| crystal | space group | method | remark | result | expt. |
|---|---|---|---|---|---|
| C6H2CaO4S | Pbcm | r2SCAN+rVV10 | - | band-gap shift per unit pressure -51.6 meV/GPa; calculated band-gap deformation potential dE_g/d ln V 2.33 eV; calculated logarithmic volume derivative of the minimum direct bandgap 1.78 eV; bulk modulus −V(∂P/∂V) 45.2 GPa | - |
| Bi2FeAlO6 | R3 | r2SCAN+U | - | band-gap shift per unit pressure -7.3 meV/GPa; calculated band-gap deformation potential dE_g/d ln V 0.85 eV; calculated logarithmic volume derivative of the minimum direct bandgap 0.49 eV; volume scaling exponent of the magnetic moment 0.01; bulk modulus −V(∂P/∂V) 116 GPa | - |
| Ba3Y2O6 | I4/mmm | r²SCAN | - | band-gap shift per unit pressure 33.3 meV/GPa; calculated band-gap deformation potential dE_g/d ln V -3.03 eV; calculated logarithmic volume derivative of the minimum direct bandgap -3.03 eV; bulk modulus −V(∂P/∂V) 90.8 GPa | - |
| LaScIrO6 | P-31c | r²SCAN | - | band-gap shift per unit pressure -4.1 meV/GPa; calculated band-gap deformation potential dE_g/d ln V 0.54 eV; calculated logarithmic volume derivative of the minimum direct bandgap 0.76 eV; volume scaling exponent of the magnetic moment 0.09; bulk modulus −V(∂P/∂V) 133 GPa | - |
| YSiF7 | P21/c | r²SCAN | - | band-gap shift per unit pressure 40.4 meV/GPa; calculated band-gap deformation potential dE_g/d ln V -2.79 eV; calculated logarithmic volume derivative of the minimum direct bandgap -3.07 eV; bulk modulus −V(∂P/∂V) 69.1 GPa | - |
| Pb5(PO4)3Cl | P63/m | r²SCAN | - | band-gap shift per unit pressure -16.7 meV/GPa; calculated band-gap deformation potential dE_g/d ln V 1.00 eV; calculated logarithmic volume derivative of the minimum direct bandgap 0.40 eV; bulk modulus −V(∂P/∂V) 60.1 GPa | - |
| Al2SnO5 | Cmcm | r²SCAN | - | band-gap shift per unit pressure 32.6 meV/GPa; calculated band-gap deformation potential dE_g/d ln V -6.06 eV; calculated logarithmic volume derivative of the minimum direct bandgap -6.11 eV; bulk modulus −V(∂P/∂V) 186 GPa | - |
| Rb4PbBr6 | R-3c | r2SCAN+rVV10 | - | band-gap shift per unit pressure -66.9 meV/GPa; calculated band-gap deformation potential dE_g/d ln V 1.03 eV; calculated logarithmic volume derivative of the minimum direct bandgap 0.68 eV; bulk modulus −V(∂P/∂V) 15.4 GPa | - |
| C10H16N2O8 | P-1 | r2SCAN+rVV10 | - | band-gap shift per unit pressure -102 meV/GPa; calculated band-gap deformation potential dE_g/d ln V 1.96 eV; calculated logarithmic volume derivative of the minimum direct bandgap 2.39 eV; bulk modulus −V(∂P/∂V) 19.3 GPa | - |
| SrCuNi2F8 | Cmmm | r2SCAN+U | - | band-gap shift per unit pressure -33.3 meV/GPa; calculated band-gap deformation potential dE_g/d ln V 2.80 eV; calculated logarithmic volume derivative of the minimum direct bandgap 2.80 eV; volume scaling exponent of the magnetic moment 0.06; bulk modulus −V(∂P/∂V) 84.2 GPa | - |
| Ca3Cu3(AsO4)4 | P21/c | r²SCAN | - | band-gap shift per unit pressure 5.9 meV/GPa; calculated band-gap deformation potential dE_g/d ln V -0.37 eV; calculated logarithmic volume derivative of the minimum direct bandgap -0.50 eV; volume scaling exponent of the magnetic moment 0.08; bulk modulus −V(∂P/∂V) 61.6 GPa | - |
| BiFeO3 (bismuth iron oxide) | Pm | r2SCAN+U | - | band-gap shift per unit pressure -9.7 meV/GPa; calculated band-gap deformation potential dE_g/d ln V 0.72 eV; calculated logarithmic volume derivative of the minimum direct bandgap 2.45 eV; volume scaling exponent of the magnetic moment 0.08; bulk modulus −V(∂P/∂V) 74.7 GPa | BiFeO3 (R3c): bulk modulus = 100 GPa (powder, synchrotron XRD in a diamond anvil cell at room temperature); BiFeO3 (phase not stated): pressure slope of the gap = -58 meV/GPa (bulk, low pressure, below about 3.4 GPa) |
| C4H17N2O12P3Zn2 | Pc | r2SCAN+rVV10 | - | band-gap shift per unit pressure 92.8 meV/GPa; calculated band-gap deformation potential dE_g/d ln V -3.19 eV; calculated logarithmic volume derivative of the minimum direct bandgap -3.32 eV; bulk modulus −V(∂P/∂V) 34.4 GPa | - |
| Ba(SCN)Cl·H2O | Pnma | r2SCAN+rVV10 | - | band-gap shift per unit pressure -18.9 meV/GPa; calculated band-gap deformation potential dE_g/d ln V 0.53 eV; bulk modulus −V(∂P/∂V) 28.2 GPa | - |
| Cs2NaAu3(CN)6 | P63/mmc | r²SCAN | - | band-gap shift per unit pressure -374 meV/GPa; calculated band-gap deformation potential dE_g/d ln V 5.06 eV; calculated logarithmic volume derivative of the minimum direct bandgap 5.06 eV; bulk modulus −V(∂P/∂V) 13.5 GPa | - |
| spodiosite-type Ca2(AsO4)Cl | - | r²SCAN | - | band-gap shift per unit pressure 41.1 meV/GPa; calculated band-gap deformation potential dE_g/d ln V -2.58 eV; calculated logarithmic volume derivative of the minimum direct bandgap -3.17 eV; bulk modulus −V(∂P/∂V) 62.7 GPa | - |
| C17H12BrNO | P-1 | r2SCAN+rVV10 | - | band-gap shift per unit pressure -114 meV/GPa; calculated band-gap deformation potential dE_g/d ln V 1.38 eV; calculated logarithmic volume derivative of the minimum direct bandgap 1.35 eV; bulk modulus −V(∂P/∂V) 12.1 GPa | - |
| AlTaO4 (aluminum orthotantalate) | C2/m | r²SCAN | - | band-gap shift per unit pressure 6.8 meV/GPa; calculated band-gap deformation potential dE_g/d ln V -1.37 eV; calculated logarithmic volume derivative of the minimum direct bandgap -2.00 eV; bulk modulus −V(∂P/∂V) 201 GPa | - |
| Na2Si3O7 (disodium trisilicate) | P21/c | r²SCAN | - | band-gap shift per unit pressure 48.2 meV/GPa; calculated band-gap deformation potential dE_g/d ln V -2.70 eV; calculated logarithmic volume derivative of the minimum direct bandgap -2.16 eV; bulk modulus −V(∂P/∂V) 56.0 GPa | - |
| ErO(OH) | P21/m | r²SCAN | 4f levels left out | band-gap shift per unit pressure 27.6 meV/GPa; calculated band-gap deformation potential dE_g/d ln V -3.48 eV; calculated logarithmic volume derivative of the minimum direct bandgap -3.52 eV; bulk modulus −V(∂P/∂V) 126 GPa | - |
| C12H22O4Pb | P-1 | r2SCAN+rVV10 | - | band-gap shift per unit pressure 57.8 meV/GPa; calculated band-gap deformation potential dE_g/d ln V -0.76 eV; calculated logarithmic volume derivative of the minimum direct bandgap 0.33 eV; bulk modulus −V(∂P/∂V) 13.1 GPa | - |
| Ba2CaTeO6 | Fm-3m | r²SCAN | - | band-gap shift per unit pressure 75.4 meV/GPa; calculated band-gap deformation potential dE_g/d ln V -8.88 eV; calculated logarithmic volume derivative of the minimum direct bandgap -8.88 eV; bulk modulus −V(∂P/∂V) 118 GPa | - |
| SiOF2 | Pnna | r2SCAN+rVV10 | - | band-gap shift per unit pressure -10.4 meV/GPa; calculated band-gap deformation potential dE_g/d ln V 0.02 eV; calculated logarithmic volume derivative of the minimum direct bandgap 0.02 eV; bulk modulus −V(∂P/∂V) 2.0 GPa | - |
| Ga4GeS7 | Pc | r²SCAN | - | band-gap shift per unit pressure 78.3 meV/GPa; calculated band-gap deformation potential dE_g/d ln V -2.95 eV; calculated logarithmic volume derivative of the minimum direct bandgap -3.36 eV; bulk modulus −V(∂P/∂V) 37.7 GPa | - |
| Nb4Co5Bi5 | I-4 | r²SCAN | - | band-gap shift per unit pressure 7.0 meV/GPa; calculated band-gap deformation potential dE_g/d ln V -0.95 eV; calculated logarithmic volume derivative of the minimum direct bandgap -1.05 eV; bulk modulus −V(∂P/∂V) 136 GPa | - |
| MnTi2SbO8 | Cmmm | r2SCAN+U | - | band-gap shift per unit pressure -15.3 meV/GPa; calculated band-gap deformation potential dE_g/d ln V 3.05 eV; calculated logarithmic volume derivative of the minimum direct bandgap 2.99 eV; volume scaling exponent of the magnetic moment 0.31; bulk modulus −V(∂P/∂V) 199 GPa | - |
| Zn2TeSe | I-42d | r2SCAN+rVV10 | - | band-gap shift per unit pressure 78.6 meV/GPa; calculated band-gap deformation potential dE_g/d ln V -4.67 eV; calculated logarithmic volume derivative of the minimum direct bandgap -4.67 eV; bulk modulus −V(∂P/∂V) 59.5 GPa | ZnSe0.5Te0.5 (alloy, F-43m): pressure slope of the gap = 76 meV/GPa |
| InHfIrO6 | P42nm | r²SCAN | - | band-gap shift per unit pressure -0.5 meV/GPa; calculated band-gap deformation potential dE_g/d ln V 0.10 eV; calculated logarithmic volume derivative of the minimum direct bandgap -0.12 eV; volume scaling exponent of the magnetic moment 0.15; bulk modulus −V(∂P/∂V) 216 GPa | - |
| Cu3NbSe2S2 | Cmm2 | r²SCAN | - | band-gap shift per unit pressure -11.3 meV/GPa; calculated band-gap deformation potential dE_g/d ln V 0.46 eV; calculated logarithmic volume derivative of the minimum direct bandgap 0.82 eV; bulk modulus −V(∂P/∂V) 41.1 GPa | - |
| Tl4SiS4 | Cc | r2SCAN+rVV10 | - | band-gap shift per unit pressure -49.2 meV/GPa; calculated band-gap deformation potential dE_g/d ln V 1.12 eV; calculated logarithmic volume derivative of the minimum direct bandgap 3.05 eV; bulk modulus −V(∂P/∂V) 22.7 GPa | - |
| BaPdTe | P-6m2 | r2SCAN+rVV10 | - | band-gap shift per unit pressure 18.7 meV/GPa; calculated band-gap deformation potential dE_g/d ln V -1.03 eV; calculated logarithmic volume derivative of the minimum direct bandgap -1.08 eV; bulk modulus −V(∂P/∂V) 55.3 GPa | - |
| eldfellite (sodium ferric sulfate) | - | r2SCAN+U | - | band-gap shift per unit pressure 12.1 meV/GPa; calculated band-gap deformation potential dE_g/d ln V -0.41 eV; calculated logarithmic volume derivative of the minimum direct bandgap -0.45 eV; volume scaling exponent of the magnetic moment 0.00; bulk modulus −V(∂P/∂V) 33.8 GPa | - |